First-principles data

Crystal, Symmetry, Case, lab value, Method, Remark, Result
MoLiP2O7, P2_1, -, -, r²SCAN+U and HSE06, -, largest longitudinal e 0.23 C/m²; largest longitudinal d 1.9 pC/N; largest shear d 2.8 pC/N; size of hydrostatic d 2.5 pC/N; largest longitudinal g 37.9 mV m/N; largest thickness coupling k2 0.8 %
AlCr3B4, Pmmm, -, -, DFT-r2SCAN, "metallic, and in good metals electrons carry most of the heat", bulk over shear modulus 1.15; longitudinal sound speed 9.46 km/s; transverse sound speed 6.00 km/s; mean sound speed 6.60 km/s; Debye temperature 955 K; minimum lattice thermal conductivity 2.8 W/(m K)
(10-10)-oriented AlTi2N surface, P6_3/mmc, a half-occupied layer of N termination above Ti2Al, -, DFT-r2SCAN, -, work function 4.34 eV
Li5InO4, P2/m, -, -, DFT-r2SCAN, -, energy of formation -1.97 eV per atom
FeLaO3 perovskite, Pnma, -, "ordered moment 4.6 μB (orthorhombic perovskite, for Fe)", RPBE, -, spin moment of Fe 3.62 μB
tungstenite (WS2), P6_3/mmc, nitrogen substitutional on sulfur, -, DFT-HSE06, -, transition level above valence band (0/-1) 0.22 eV; transition level below conduction band (0/-1) 1.29 eV
junction between β-Ga2O3 and β-Al0.75In0.25GaO3 grown on β-Al0.75In0.25GaO3(−201), -, -, -, a dielectric-dependent hybrid + SOC, this method failed a lab check: barrier for holes, hole barrier from the first layer into the second -0.069 eV
Cs2PtC2O6, C2/m, -, -, DFT-r2SCAN, -, energy above hull 22 meV/atom; cohesive energy 5.08 eV/atom; density 4.93 g/cm³; formation energy with spin-orbit coupling -1.504 eV/atom
Mg4STe3, P3m1, -, -, DFT-r2SCAN, -, hole mass (harmonic mean over directions) 0.576 m_e
MgTe, -, "(010) film, about 14 Å thick, with S for the outermost Te", -, HSE12, -, ionization potential 6.05 eV
KHS, P2_1/m, -, -, DFT-r2SCAN, without LO-TO splitting, top optical phonon 2652 cm⁻¹
AlAsSiS, P3m1, "sheet, 3 layers", -, rVV10, -, cleavage energy 0.34 J/m²
Bi2ZnPd8, C2/m, -, -, DFT-r2SCAN, -, resistivity times mean free path along worst axis 19.5 ×10⁻¹⁶ Ω m²
CdCu2SiS4, I-42m, at 600 K, -, DFT-r2SCAN, -, cubic forces at classical thermal displacements percent of harmonic 28; four phonon percent of heat carrying phonons scattering 27; tunnelling percent of conductivity 11
CrRaF4, I4/mcm, -, -, r²SCAN+U, -, distance to the next valence band of its spin 0.06 eV
HoN, Fm-3m, holes, -, DFT-HSE06, -, Seebeck coefficient at 300 K (doping 1e+18 per cm³) 506 μV/K; Seebeck coefficient at 300 K (doping 1e+19 per cm³) 310 μV/K; Seebeck coefficient at 300 K (doping 1e+20 per cm³) 135 μV/K; Seebeck coefficient at 300 K (doping 1e+21 per cm³) 37 μV/K